DFT (r2SCAN) predicts that the (1 0 0) face of LiLaMg2 intermetallic [P4/nmm] has a surface energy of 0.8 J/m2.
Boltzmann equation in PET-OMat, on a structure that the potential relaxed and DFT didn't gives the calcium vanadium oxide CaV2O5 [Pmmn] (temperature: 300) a mean lattice thermal conductivity at 300 K by the Boltzmann equation in a learned potential of 3.90 W/(m K), a lattice thermal conductivity in its best direction at 300 K by the Boltzmann equation in a learned potential of 4.94 W/(m K), a lattice thermal conductivity in its worst direction at 300 K by the Boltzmann equation in a learned potential of 2.69 W/(m K), a ratio of the best direction's lattice thermal conductivity to the worst's at 300 K by the Boltzmann equation in a learned potential of 1.84, a mean lattice thermal conductivity with one isotope of each element at 300 K by the Boltzmann equation in a learned potential of 3.92 W/(m K) and a mean width of the phonons, as a share of their frequency, at 300 K by the Boltzmann equation in a learned potential of 2.40 %.
DFT (r2SCAN) predicts that the Al-Al pair (Al_Hf–Al_Zr) in ordered Hf0.5Zr0.5O2 [Pc] (an ordered alloy) has a binding energy (positive if they attract) (Al_Hf(-1) + Al_Zr(-1) → Al_Hf–Al_Zr(-2)) of 0.18 eV.
DFT (r2SCAN) gives phase Egg (AlSiO3(OH)) (at 600 K) a lattice thermal conductivity of 7.7 W/(m K), an isotopically pure lattice thermal conductivity of 7.7 W/(m K), a lattice thermal conductivity in 100 nm grains of 6.7 W/(m K), a lattice thermal diffusivity of 1.8 mm²/s, an isochoric heat capacity of 4.29 MJ/(m³ K) and a heat capacity weighted anharmonic linewidth percent of frequency of 2.6.
r²SCAN with spin–orbit coupling predicts that ordered CdSnSb0.5As1.5 [C2] (remark: The undoped crystal's own electrons and holes change the coefficient by 10 μV/K or more up to 10¹⁹ per cm³ at 300 K, up to 10¹⁹ at 600 K and up to 10²⁰ at 900 K, and the second set's often at heavier doping and lower temperature too. Those values, of which some even have their sign reversed, hang on the gap, and on giving electrons and holes the same relaxation time. r2SCAN usually makes a gap too narrow. HSE06 gives these bands a gap of 0.11 eV) has a undoped carriers of each sign (300 K) of 5.7e+17 per cm³, a undoped carriers of each sign (600 K) of 2.4e+18 per cm³ and a undoped carriers of each sign (900 K) of 6.2e+18 per cm³.
HSE06 with spin–orbit coupling gives holes in HfSe3 [P21/m] a highest power factor over relaxation time (300 K) of 6.1 ×10¹⁰ W/(m K² s), a highest power factor over relaxation time (600 K) of 15 ×10¹⁰ W/(m K² s) and a highest power factor over relaxation time (900 K) of 27 ×10¹⁰ W/(m K² s).
r²SCAN with spin–orbit coupling gives the strontium zinc oxide Sr2Zn3O5 [Immm] (remark: The undoped crystal's own electrons and holes change the coefficient by 10 μV/K or more up to 10¹⁸ per cm³ at 900 K, and the second set's often at heavier doping and lower temperature too. Those values hang on the gap, and on giving electrons and holes the same relaxation time. r2SCAN usually makes a gap too narrow. HSE06 gives these bands a gap of 2.01 eV) a undoped conductivity over relaxation time (600 K) of 0.00055 ×10¹⁸ per Ω m s and a undoped conductivity over relaxation time (900 K) of 0.022 ×10¹⁸ per Ω m s.
r²SCAN+rVV10 with HSE06 band edges gives pyrochlore-type La2Zr2O7(110) with a cubic GaN(110) overlayer a valence offset (film less substrate) of 0.91 eV and a conduction offset (film less substrate) of -1.63 eV.
hybrid DFT (HSE06) predicts that beta-TeO3 (at 2 GPa) has a calculated band gap of 3.0 eV. In the lab, TeO3 (VF3-type rhombohedral (phase I, beta-TeO3), R-3c) at ambient pressure shows a band gap of 3.25 eV (powder).
hybrid DFT (HSE06) predicts that TaVSi2Sb2 [P4mm] has a bulk modulus of 151 GPa.
r²SCAN+rVV10 predicts that the sodium indium tin bromide NaInSn2Br8 [P2/m] has a mean Bader charge (Na) of 0.87 e, a mean Bader charge (In) of 1.53 e, a mean Bader charge (Sn) of 1.21 e and a mean Bader charge (Br) of -0.60 e.
DFT (r2SCAN) predicts that CrNi2Pd intermetallic [P4/mmm] has a unscreened plasma energy of free electrons of 4.94 eV, a lowest plasmon of 10.16 eV, a plasmonic quality −ε1/ε2 at 633 nm of 0.49, a sunlight absorbed by an opaque piece of 32 %, a daylight through a 10 nm film of 26 % and a width of hyperbolic range of 0.00 eV.
r²SCAN+U gives LTO La2NiO4 a density of 6.96 g/cm³ and an energy above competing phases of 10 meV/atom. In the lab, La2NiO4 (Fmmm) shows a density of 7.02 g/cm³ (powder, 298 K, from literature cell parameters, X-ray density).
r²SCAN with HSE06 band edges predicts that a Ge vacancy in CuAlGeS4 [I-4] (in the growth that favours it most) (remark: further charges may be stable) has a formation energy with Fermi level in mid gap of 1.91 eV.
DFT (r2SCAN) predicts that the tantalum gold carbide Ta6Au5C4 [P-3m1] has a density of 16.11 g/cm³, an energy above competing phases of 19 meV/atom, a cohesive energy of 6.81 eV/atom and a states at Fermi level of 0.34 per eV per atom.
r²SCAN+rVV10 predicts that RbLiAl2Cl8 [R-3] has a formation energy of -2.0 eV/atom.
r²SCAN with spin–orbit coupling predicts that the cesium calcium arsenide CsCaAs [P4/nmm] has a valence spin splitting of 0.00 meV, a valence spin splitting coefficient α of 0.00 eV Å, a conduction spin splitting of 0.00 meV and a conduction spin splitting coefficient α of 0.00 eV Å.
HSE06 with spin–orbit coupling predicts that electrons as charge carriers in yttrium fluoride YF3 [P63/m] has a highest power factor over relaxation time (300 K) of 5.3 ×10¹⁰ W/(m K² s), a highest power factor over relaxation time (600 K) of 19 ×10¹⁰ W/(m K² s) and a highest power factor over relaxation time (900 K) of 36 ×10¹⁰ W/(m K² s).
r²SCAN+rVV10 with HSE06 band edges predicts that cubic SrHg(100) on orthorhombic CaH2(011) (remark: this method failed a lab check: a barrier's change between two metals on one substrate) has an electron barrier of 1.47 eV and a hole barrier of 2.66 eV.
r²SCAN with spin–orbit coupling predicts that holes in Li2SrTa2O7 [I4/mmm] has a highest power factor over relaxation time (300 K) of 15 ×10¹⁰ W/(m K² s), a highest power factor over relaxation time (600 K) of 35 ×10¹⁰ W/(m K² s) and a highest power factor over relaxation time (900 K) of 48 ×10¹⁰ W/(m K² s).
r²SCAN+rVV10 gives Zn0.64In0.22Zr0.14O1.25 glass (remark: a learned potential made the glass) a Cahill-Pohl minimum thermal conductivity at 300 K of 0.95 W/(m K), a Cahill-Pohl minimum thermal conductivity at high temperature of 1.1 W/(m K), a longitudinal speed of sound of 5.22 km/s and a transverse speed of sound of 2.56 km/s.
DFT (r2SCAN) predicts that CoAuSe4 [P2/m] has a permittivity at 633 nm (ε1) of 11 and a permittivity at 633 nm (ε2) of 20.
r²SCAN+U predicts that the francium iron molybdenum oxide FrFeMo2O8 [P-3] has a volume of 19 Å³/atom.
HSEsol gives NiCo2Pd intermetallic [P3m1] a net magnetic moment of 1.2 μB/atom.